Calculated properties

* Sn3Si [P-4m2], +0.8% uniaxial strain along [110]: MS2 calculated band gap 0.00 eV
* tetragonal As2Cd [I4_122], (001) biaxial strain, ε = -0.8%: GGA-PBEsol lowest zone-centre optic mode frequency (negative when imaginary) 49.90 cm-1, average lattice thermal conductivity at 300 K 3.092 W/(m·K), basal-plane (⊥ c) lattice thermal conductivity at T = 300 K 2.213 W/(m·K), κL along the c axis at 300 K 4.850 W/(m·K), Tr(κL)/3 at 300 K with zero isotopic mass variance 3.109 W/(m·K)
* rhombohedral Cr2O9Ra3W [R-3m]: r²SCAN+U+rVV10 average volume per atom 14.3 Å³/atom
* trigonal Br2Cl2Ni [P-3m1]: r²SCAN+rVV10 crystal density 4.00 g/cm³, energy above the convex hull of competing phases 123 meV/atom, atomization energy per atom 2.65 eV per atom
* orthorhombic CaO6SrTi2 [Ama2]: r²SCAN crystal density 4.57 g/cm³, energy above the convex hull of competing phases 14 meV/atom, atomization energy per atom 6.47 eV per atom
* rhombohedral ordered Ba0.5Ca0.5O [R-3m]: r²SCAN, averaged at 300 K average hole effective mass 2.22 m₀
* Hg(NO3)2 [P21/c]: r²SCAN+rVV10 crystal density 4.91 g/cm³, atomization energy per atom 3.40 eV per atom; vs experiment: Hg(NO3)2 (phase not stated): density = 4.3 g/cm³ (298 K)
* orthorhombic Sn4Sr [Cmcm], pH: 7: a Pourbaix diagram (r²SCAN, with tabulated energies of ions and oxides) aqueous decomposition free energy ΔG_pbx at 1.23 V and pH 7 5.55 eV per atom, fraction of non-O, non-H atoms dissolved or released as gas at pH 7 and 1.23 V 20 %, volume of oxygen-bearing solid decomposition products relative to the original volume at 1.23 V and pH 7 1.0
* tetragonal CCaGd2Sn [P4/mmm]: r²SCAN average volume per atom 24.3 Å³/atom
* rock salt SrTe: r²SCAN average volume per atom 37.8 Å³/atom
* low-temperature 4H-MnO3Sr: r²SCAN largest local moment 2.38 μB, magnetic polarization J 0.00 T, energetic preference for ferromagnetism over the lowest-lying alternative ordering -94 meV per magnetic atom; vs experiment: ordered moment = 2.27 μB (4-layer polytype, for Mn, neutron powder diffraction)
* ScGe2SbS5, sheet: DFT-LDA (remark: doubtful) ionization potential 6.47 eV
* Janus SnSSe [P3m1]: HSE calculated min. direct gap 2.072 eV
* YCuSi [P63/mmc]: r²SCAN crystal density 5.37 g/cm³, energy above the convex hull of competing phases -66 meV/atom, atomization energy per atom 4.97 eV per atom, DOS(EF) 0.41 per eV per atom
* orthorhombic FeHfSi [Pnma]: GGA-PBE crystal density 9.96 g/cm³, energy above the convex hull of competing phases -57 meV/atom, atomization energy per atom 6.05 eV per atom, DOS(EF) 0.36 per eV per atom
* MnP-type GePd: GGA-PBEsol magnetic moment per atom 0.00 μB/atom